Calculated properties

We ran PBEsol on ordered RbI0.25Cl0.75 (Pm-3m) and found that its average ε∞ is 2.496, its linear CTE α_avg (300 K) is 46.18 ppm/°C, its heat-capacity-weighted average of the mode Grüneisen parameters at 300 K is 1.891, its constant-pressure heat capacity at 300 K is 53.14 J/(mol K), its S(298.15 K) is 105.94 J/(mol K) and its mean long-wavelength refractive index is 1.580. We ran PBEsol on Ba4TeSe3 (Pm-3m) and found that its average ε∞ is 5.718, its linear CTE α_avg (300 K) is 14.86 ppm/°C, its heat-capacity-weighted average of the mode Grüneisen parameters at 300 K is 1.520, its constant-pressure heat capacity at 300 K is 200.16 J/(mol K), its S(298.15 K) is 378.48 J/(mol K) and its mean long-wavelength refractive index is 2.391. When ordered Na1.75Li0.25Se (P-43m) is calculated with PBEsol, the average ε∞ is 4.014, the linear CTE α_avg (300 K) is 27.55 ppm/°C, the heat-capacity-weighted average of the mode Grüneisen parameters at 300 K is 1.371, the constant-pressure heat capacity at 300 K is 73.86 J/(mol K), the S(298.15 K) is 108.33 J/(mol K) and the mean long-wavelength refractive index is 2.003. We ran PBEsol on K2Mg2SbP (Imma) and found that its average ε∞ is 6.921, its linear CTE α_avg (300 K) is 22.28 ppm/°C, its heat-capacity-weighted average of the mode Grüneisen parameters at 300 K is 1.180, its constant-pressure heat capacity at 300 K is 144.54 J/(mol K), its S(298.15 K) is 214.62 J/(mol K) and its mean long-wavelength refractive index is 2.631. As measured, LiI (Fm-3m) has an electronic permittivity of 3.8, a linear thermal expansion coefficient of 59.4 10⁻⁶/K (300 K), a Grüneisen parameter of 2.22 (298.15 K, thermodynamic), a heat capacity of 50.28 J/(mol K) (298.15 K), a standard entropy of 86.7 J/(mol K) (cubic, 298 K) and a refractive index of 1.95 (rocksalt, single crystal). We ran LDA on rock-salt LiI and found that its average ε∞ is 4.492, its linear CTE α_avg (300 K) is 41.62 ppm/°C, its heat-capacity-weighted average of the mode Grüneisen parameters at 300 K is 2.004, its constant-pressure heat capacity at 300 K is 51.18 J/(mol K), its S(298.15 K) is 80.54 J/(mol K) and its mean long-wavelength refractive index is 2.119. In the lab, CsCl (Pm-3m) shows an electronic permittivity of 2.6 (CsCl type, infrared reflectivity oscillator fit), a linear thermal expansion coefficient of 53 10⁻⁶/K (CsCl type, 313 K), a Grüneisen parameter of 2.04, a heat capacity of 52.5 J/(mol K) (bcc, 298 K), a standard entropy of 101 J/(mol K) (298.15 K, evaluated compilation) and a refractive index of 1.62 (cubic, single crystal, at 2000 nm, 298 K). When alpha-CsCl is calculated with PBEsol, the average ε∞ is 2.974, the linear CTE α_avg (300 K) is 49.39 ppm/°C, the heat-capacity-weighted average of the mode Grüneisen parameters at 300 K is 2.289, the constant-pressure heat capacity at 300 K is 54.16 J/(mol K), the S(298.15 K) is 101.98 J/(mol K) and the mean long-wavelength refractive index is 1.724.